DFT results

Si2N2O (Cmc21); DFT (PBEsol); calculated Eg: 4.93 eV
Sc₂TaGe₂ (No. 127); DFT (r2SCAN); calculated Eg: 0.00 eV
HfPt₂Cu, (100)-oriented film, t_film ≈ 8 Å, surface ∥ parent {110}_tet, Li replacing the outermost Cu; hybrid DFT (HSE06); calculated Eg: 0.00 eV
C₂H₈N₆NiS₂ (No. 14), at 1 gigapascals; hybrid DFT (HSE06); calculated Eg: 3.24 eV
BiMg₂FeO₆ (No. 146); hybrid DFT (HSE06); calculated Eg: 2.60 eV
tetragonal CsAuCl3 perovskite (I4/mmm), on the r2SCAN+rVV10 structure; DD-RSH-CAM with spin-orbit coupling; calculated Eg: 1.19 eV
GaB2As2Sb (P3m1); r2SCAN+rVV10; calculated Eg: 0.54 eV
C₉H₁₃Ga (No. 2); hybrid DFT (HSE06); calculated Eg: 4.45 eV
Sn3Se (Pmm2); hybrid DFT (HSE06); calculated Eg: 0.00 eV
InCu (No. 194), at 20 gigapascals; hybrid DFT (HSE06); calculated Eg: 0.00 eV
Na₃Y₂PuO₆ (No. 12); hybrid DFT (HSE06); calculated Eg: 2.95 eV
K₄ScPu₃S₈ (No. 166); hybrid DFT (HSE06); calculated Eg: 2.14 eV
FeAu₂In (No. 47); PBEsol+SOC; calculated Eg: 0.00 eV
GdCu2O4 (C2/c); hybrid DFT (HSE06); calculated Eg: 1.83 eV
K₅TaO₄Cl₂ (No. 38); DFT (r2SCAN); calculated Eg: 4.50 eV
Rb₂Pb₂Si₂O₇ (No. 164); hybrid DFT (HSE06); calculated Eg: 4.37 eV
ordered Al₀.₅Ga₀.₅P₀.₅As₀.₂₅Sb₀.₂₅ (No. 25); hybrid DFT (HSE06); calculated Eg: 1.24 eV
Na₄Ce₃PmS₈ (No. 166); hybrid DFT (HSE06) (remark: 4f levels left out); calculated Eg: 2.85 eV
Pd₂Ni₃GeSi₃ (No. 38), sheared by +3.6% between the [010] and [100] axes; LAK; calculated Eg: 0.00 eV
Y4Te5Se3 (Fmm2); DFT (r2SCAN); calculated Eg: 0.00 eV
Y3InTe2 (Immm); hybrid DFT (HSE06); calculated Eg: 0.00 eV
BeGa₂SiN₄ (No. 7); an optimally tuned hybrid with spin-orbit coupling; calculated Eg: 5.61 eV
NaNpO2(OH)2 (P212121); hybrid DFT (HSE06); calculated Eg: 3.93 eV
NiO (No. 131); HISS; calculated Eg: 3.68 eV; vs observed: NiO (rocksalt (cubic), Fm-3m): band gap 4.0 eV